Ag2 Cr2 Mn1 S6(010) slab (space group C2/m), 5.1 Å film by DFT (r2SCAN) (remark: doubtful: the run may have ended in a false, metastable or unconverged electronic or spin state) → maximum spin magnetic moment on a single atom 3.400 Bohr magnetons
langasite-type Sr$_{3}$Fe$_{3}$Si$_{2}$SbO$_{14}$, spins parallel by DFT (r2SCAN) (remark: doubtful: the cell isn't fully relaxed) → maximum spin magnetic moment on a single atom 3.740 Bohr magnetons [expt.: Sr3Fe3Si2SbO14 (P321): ordered moment = 4.31 μB (for Fe, 1.8 K, neutron powder diffraction)]
Br2 Cl4 Mn1 Rb2 (space group I4/mmm) by hybrid DFT (HSE06) → maximum spin magnetic moment on a single atom 3.333 Bohr magnetons
LaMnSbO6 (space group P312), (11-20) surface, 7.7 Å film by HISS → maximum spin magnetic moment on a single atom 2.779 Bohr magnetons
O11 Sr4 Ti4 (space group Amm2) by hybrid DFT (HSE06) → maximum spin magnetic moment on a single atom 0.379 Bohr magnetons
F6 Fr1 Os1 (space group R-3m) by mBJ → maximum spin magnetic moment on a single atom 2.590 Bohr magnetons
Br2 Cr2 O1 S1 (space group Pmmn), at 0.5 GPa by PBE0 → maximum spin magnetic moment on a single atom 2.788 Bohr magnetons
PbFCl-type NdSeF by hybrid DFT (HSE06) → maximum spin magnetic moment on a single atom 2.846 Bohr magnetons
Cr1 S3 Th1(001) slab (space group Pnma), 8.8 Å film by hybrid DFT (HSE06) (remark: not the ground state) → maximum spin magnetic moment on a single atom 3.388 Bohr magnetons
Cr1 N2(11-20) slab (space group P-6m2), 5.4 Å film by DFT (r2SCAN) (remark: doubtful) → maximum spin magnetic moment on a single atom 2.534 Bohr magnetons
Cr1 Cu1 Se2 (space group R3m), at 15 GPa by hybrid DFT (HSE06) → maximum spin magnetic moment on a single atom 2.971 Bohr magnetons
AgMnInTe3 (space group Cm), spins up-up-down by TASK → maximum spin magnetic moment on a single atom 4.395 Bohr magnetons
Pt3Ni5 (space group Cmmm), neutral O interstitial, 32-atom cell by hybrid DFT (HSE06) → maximum spin magnetic moment on a single atom 1.340 Bohr magnetons